PBEsol+DMFT predicts that trigonal WNb2TiN4 [No. 156] has a linear specific heat coefficient γ of 5.384 mJ/(mol K²).
PBEsol+DMFT predicts that hexagonal RuSrO3 [No. 186] (under 5 GPa pressure) has a linear specific heat coefficient γ of 20.015 mJ/(mol K²). Measurements on RuSrO3 (Pnma) at ambient pressure find a Sommerfeld coefficient of 33 mJ/(mol K²).
PBEsol+DMFT gives rhombohedral AlMo2C [No. 166] a linear specific heat coefficient γ of 13.716 mJ/(mol K²).
PBEsol+DMFT predicts that tetragonal Co2LaB2 [No. 139] (under 3 GPa pressure) has a linear specific heat coefficient γ of 5.720 mJ/(mol K²).
PBEsol+DMFT predicts that tetragonal Al2Ta2Ti [No. 127] (with the lattice vectors of TiMo2Al2) has a linear specific heat coefficient γ of 7.865 mJ/(mol K²).
PBEsol+DMFT predicts that orthorhombic MoRu2Nb3 [No. 38] has a linear specific heat coefficient γ of 13.200 mJ/(mol K²).
PBEsol+DMFT gives rhombohedral Ga4NiRu2Y [No. 166] a linear specific heat coefficient γ of 11.104 mJ/(mol K²).
PBEsol+DMFT gives tetragonal Pd2Ir [No. 139] (under 8 GPa pressure) a linear specific heat coefficient γ of 10.644 mJ/(mol K²).
PBEsol+DMFT predicts that Ba2TiNbO6 [Fm-3m] has a linear specific heat coefficient γ of 9.00 mJ/(mol K²).
PBEsol+DMFT predicts that 1T-NbTe2 [P-3m1] has a linear specific heat coefficient γ of 5.934 mJ/(mol K²). As measured, NbTe2 (C2/m) has a Sommerfeld coefficient of 3 mJ/(mol K²).
PBEsol+DMFT gives BaSrRhGe [R3m] (-3% biaxial strain in the (0001) plane) a linear specific heat coefficient γ of 12.708 mJ/(mol K²).
PBEsol+DMFT gives the rhombohedral CuNi3(11-20) surface [No. 166] (4.9-Å-thick slab) a linear specific heat coefficient γ of 126.76 mJ/(mol K²).
PBEsol+DMFT predicts that Ti3Pd2PtIn3 [P-62m] (+1.2% uniaxial strain along [0001]) has a linear specific heat coefficient γ of 30.816 mJ/(mol K²).
PBEsol+DMFT gives the tetragonal Nb5Te4(101) surface [No. 87] (3.4-Å-thick slab) a linear specific heat coefficient γ of 18.198 mJ/(mol K²).
PBEsol+DMFT predicts that the cubic RhLaSi(001) surface [No. 198] (9.5-Å-thick slab) has a linear specific heat coefficient γ of 4.566 mJ/(mol K²).
PBEsol+DMFT gives tetragonal NbS2 [No. 136] a linear specific heat coefficient γ of 4.677 mJ/(mol K²). Experimentally, NbS2 (P63/mmc) has a Sommerfeld coefficient of 18.39 mJ/(mol K²) (below 10 K, from the heat capacity, on a polycrystal).
PBEsol+DMFT predicts that orthorhombic NiPtCoSi3 [No. 25] ([100] axis strained uniaxially by -3.6%) has a linear specific heat coefficient γ of 8.760 mJ/(mol K²).
PBEsol+DMFT predicts that Ti4Fe5Ga [P4/mmm] has a linear specific heat coefficient γ of 9.59 mJ/(mol K²).
PBEsol+DMFT predicts that cubic Ir3Mn [No. 221] has a linear specific heat coefficient γ of 29.580 mJ/(mol K²).
PBEsol+DMFT gives tetragonal Al5RuNbTi [No. 123] a linear specific heat coefficient γ of 15.496 mJ/(mol K²).
PBEsol+DMFT predicts that orthorhombic CuSrS2 [No. 63] has a linear specific heat coefficient γ of 1.260 mJ/(mol K²).
PBEsol+DMFT gives HoTiGe [P4/nmm] a linear specific heat coefficient γ of 8.235 mJ/(mol K²).
PBEsol+DMFT gives tetragonal Cu4Pd [No. 84] a linear specific heat coefficient γ of 4.095 mJ/(mol K²).
PBEsol+DMFT gives Ni5In3 [Cmmm] a linear specific heat coefficient γ of 17.856 mJ/(mol K²).